First-principles data

DFT-r2SCAN predicts that V2RuIr (Immm) has an energy above hull of 0.0 meV/atom, a cohesive energy of 6.16 eV/atom, a states at Fermi level of 0.46 per eV per atom, an unenhanced Sommerfeld coefficient of 4.36 mJ/(mol K²), a density of 12.09 g/cm³ and a formation energy with spin-orbit coupling of -0.473 eV/atom.

DFT-r2SCAN gives Ca5 Ga1 Mg2 (Pbam) an energy above hull of 59 meV/atom, a cohesive energy of 2.24 eV/atom, a states at Fermi level of 0.74 per eV per atom, an unenhanced Sommerfeld coefficient of 14.00 mJ/(mol K²) and a density of 2.06 g/cm³.

DFT-r2SCAN predicts that Ni1 Zn7 (Fm-3m) has an energy above hull of 75 meV/atom, a cohesive energy of 1.93 eV/atom, a states at Fermi level of 0.21 per eV per atom, an unenhanced Sommerfeld coefficient of 3.92 mJ/(mol K²) and a density of 8.10 g/cm³.

DFT-r2SCAN predicts that SrNbO3 (Cmcm) has an energy above hull of 89 meV/atom, a cohesive energy of 6.36 eV/atom, a states at Fermi level of 0.21 per eV per atom, an unenhanced Sommerfeld coefficient of 2.45 mJ/(mol K²) and a density of 5.58 g/cm³.

self-consistent phonons (a learned potential corrected by r2SCAN+rVV10, on DFT's structure as the potential relaxed it when warm) predicts that Cd3 S1 Se2 (Cc) has a vibrational entropy at 300 K by SCPH in a potential corrected to r2SCAN of 244.2 J/(mol K), a vibrational free energy at 300 K by SCPH in a potential corrected to r2SCAN of -45.6 meV per atom, a volume at 300 K by SCPH in a potential corrected to r2SCAN of 27.32 Å³ per atom and an anharmonicity σ at 300 K by SCPH in a potential corrected to r2SCAN+rVV10 of 0.273.

PBEsol+DMFT gives Al7 Ti1 (P2/m) an electronic heat capacity coefficient γ of 10.584 mJ/(mol K²).

PBEsol+DMFT predicts that Fe3 Sn2 (R-3m) has an electronic heat capacity coefficient γ of 119.45 mJ/(mol K²).

DFT-r2SCAN predicts that Y3Au3Sb4 (I-43d) has an isochoric heat capacity (50 K) of 120 J/(mol K), an isochoric heat capacity (100 K) of 200 J/(mol K), an isochoric heat capacity (200 K) of 235 J/(mol K), an isochoric heat capacity (298 K) of 243 J/(mol K), an isochoric heat capacity (600 K) of 248 J/(mol K) and an isochoric heat capacity (1000 K) of 249 J/(mol K).

r2SCAN+rVV10 predicts that Ba2Sc2Bi2As (I4/mmm) has an energy above hull of 66 meV/atom, a cohesive energy of 4.15 eV/atom, a states at Fermi level of 0.87 per eV per atom, an unenhanced Sommerfeld coefficient of 14.28 mJ/(mol K²), a density of 6.16 g/cm³ and a formation energy with spin-orbit coupling of -1.132 eV/atom.

DFT-r2SCAN gives N6 Nb1 Th3 (Cmc2_1) an energy above hull of 69 meV/atom, a cohesive energy of 6.89 eV/atom, a states at Fermi level of 0.46 per eV per atom, an unenhanced Sommerfeld coefficient of 10.8 mJ/(mol K²), a density of 8.95 g/cm³ and a formation energy with spin-orbit coupling of -1.595 eV/atom.

PBEsol+DMFT gives Pt2 S1 Se5 V1 (P3m1) (same cell size and shape as TaPt2SSe5) an electronic heat capacity coefficient γ of 41.607 mJ/(mol K²).

r2SCAN+rVV10, harmonic predicts that Ge3TaSb23Se43 (R3) has a zero-point energy by r2SCAN of 21.6 meV per atom and a vibrational entropy at 298 K by r2SCAN of 3122 J/(mol K).

DFT-r2SCAN gives amorphous Co78Si11Zr11 (remark: a learned potential made the glass) a vibrational entropy at 300 K of 3.61 k_B per atom and a zero-point energy of 36.8 meV/atom.

PBEsol+DMFT predicts that Ir3 Ni1 Zr2 (R-3m) has an electronic heat capacity coefficient γ of 15.642 mJ/(mol K²).

DFT-r2SCAN predicts that Ge3 Hf1 La1 (P6_3/mmc) has an energy above hull of 0.0 meV/atom, a cohesive energy of 5.15 eV/atom, a states at Fermi level of 0.23 per eV per atom, an unenhanced Sommerfeld coefficient of 2.75 mJ/(mol K²), a density of 8.12 g/cm³ and a formation energy with spin-orbit coupling of -0.763 eV/atom.

DFT-r2SCAN gives Al1 Ge2 La1 (Cmcm) an energy above hull of 71 meV/atom, a cohesive energy of 4.38 eV/atom, a states at Fermi level of 0.36 per eV per atom, an unenhanced Sommerfeld coefficient of 3.36 mJ/(mol K²) and a density of 5.74 g/cm³.

PET-OMAD-S (machine-learned potential) gives Ca1 Cu4 Si4 Sr1 (Cmmm) a mean linear thermal expansion coefficient at 300 K of 12.52 10⁻⁶/K, a mean Grüneisen parameter at 300 K of 1.419, a heat capacity at constant pressure at 300 K of 231.3 J/(mol K) and an entropy at 298.15 K of 289.9 J/(mol K).

PBEsol+DMFT gives Ir12CoNi2 (I4/m) an electronic heat capacity coefficient γ of 58.71 mJ/(mol K²).

PBEsol+DMFT gives 211 MAX phase vanadium aluminium carbide (V2AlC) (under uniaxial strain of +3% in the [1-100] direction) an electronic heat capacity coefficient γ of 6.740 mJ/(mol K²). As measured, unstrained V2AlC (MAX phase, P63/mmc) has a Sommerfeld coefficient of 9.08 mJ/(mol K²) (low-temperature heat capacity).

PBEsol+DMFT gives Mn2 Nb1 Ta3 (Fmm2) an electronic heat capacity coefficient γ of 23.016 mJ/(mol K²).

DFT-r2SCAN gives kotulskite (PdTe) (P63/mmc) an energy above hull of 23 meV/atom, a cohesive energy of 3.54 eV/atom, a states at Fermi level of 0.53 per eV per atom, an unenhanced Sommerfeld coefficient of 2.48 mJ/(mol K²), a density of 8.94 g/cm³ and a formation energy with spin-orbit coupling of -0.341 eV/atom. In experiments on PdTe (P63/mmc), the cohesive energy is 626 kJ/mol, or 3.24 eV per atom (heats of formation), the Sommerfeld coefficient is 6.3 mJ/(mol K²) (below 10 K, from the heat capacity, on a polycrystal), the density is 9.18 g/cm³ (kotulskite, nickeline type) and the formation enthalpy is -39 kJ/mol (298 K).

r2SCAN+U+rVV10 predicts that PbMnO3 (lead manganite) (P2/c) has an energy above hull of 132 meV/atom, a states at Fermi level of 0.11 per eV per atom, an unenhanced Sommerfeld coefficient of 1.25 mJ/(mol K²), a density of 7.29 g/cm³ and a formation energy with spin-orbit coupling of -1.498 eV/atom.

r2SCAN+rVV10 gives Br9 Cd2 Cs3 Cu1 (P-3m1) an energy above hull of 36 meV/atom, a cohesive energy of 2.83 eV/atom, a states at Fermi level of 0.14 per eV per atom, an unenhanced Sommerfeld coefficient of 5.1 mJ/(mol K²) and a density of 4.98 g/cm³.

DFT-r2SCAN predicts that As1 Cd1 Ga1 S1 (R3m) has a vibrational entropy (50 K) of 19.2 J/(mol K), a vibrational entropy (100 K) of 50.0 J/(mol K), a vibrational entropy (200 K) of 101.2 J/(mol K), a vibrational entropy (298 K) of 136.8 J/(mol K), a vibrational entropy (600 K) of 203.6 J/(mol K) and a vibrational entropy (1000 K) of 254.0 J/(mol K).

DFT-r2SCAN gives Cu1 Pd6 Zr1 (P4/mmm) an energy above hull of 21 meV/atom, a cohesive energy of 4.75 eV/atom, a states at Fermi level of 0.65 per eV per atom, an unenhanced Sommerfeld coefficient of 12.32 mJ/(mol K²) and a density of 10.87 g/cm³.

DFT-r2SCAN gives NiB glass (atomic ratio Ni:B = 63:37) (remark: a learned potential made the glass) a states at Fermi level of 0.43 per eV per atom and a bare Sommerfeld coefficient of 1.2 ×10⁻⁴ k_B/K per atom.

DFT-r2SCAN predicts that Ba14 Ca1 N6 Na21 (C2/m) has an energy above hull of 1 meV/atom, a cohesive energy of 2.25 eV/atom, a states at Fermi level of 0.45 per eV per atom, an unenhanced Sommerfeld coefficient of 44.5 mJ/(mol K²) and a density of 2.46 g/cm³.

DFT-r2SCAN gives InSbO4 (Cmmm) an isochoric heat capacity (50 K) of 15.6 J/(mol K), an isochoric heat capacity (100 K) of 45.0 J/(mol K), an isochoric heat capacity (200 K) of 87.0 J/(mol K), an isochoric heat capacity (298 K) of 111.6 J/(mol K), an isochoric heat capacity (600 K) of 137.4 J/(mol K) and an isochoric heat capacity (1000 K) of 145.2 J/(mol K).

DFT-r2SCAN gives Pt14CuIn (Amm2) an energy above hull of 53 meV/atom, a cohesive energy of 5.46 eV/atom, a states at Fermi level of 1.30 per eV per atom, an unenhanced Sommerfeld coefficient of 49.0 mJ/(mol K²), a density of 19.68 g/cm³ and a formation energy with spin-orbit coupling of -0.090 eV/atom.

r2SCAN+rVV10 gives BaPd2GeSe4 (I-42m) an energy above hull of 118 meV/atom, a cohesive energy of 4.06 eV/atom, a states at Fermi level of 0.20 per eV per atom, an unenhanced Sommerfeld coefficient of 3.84 mJ/(mol K²) and a density of 6.34 g/cm³.

DFT-r2SCAN predicts that Co2 Fe1 N1 Ni1 (P4/mmm) has an energy above hull of 93 meV/atom, a cohesive energy of 4.72 eV/atom, a states at Fermi level of 0.66 per eV per atom, an unenhanced Sommerfeld coefficient of 7.85 mJ/(mol K²) and a density of 7.93 g/cm³.

a learned potential, harmonic, at constant volume, without any electrons' part, on a structure that the potential relaxed and DFT didn't gives Ge7 N10 Sr1 (Pc) (element: Sr) a harmonic heat capacity at 298 K by a learned potential of 302 J/(mol K).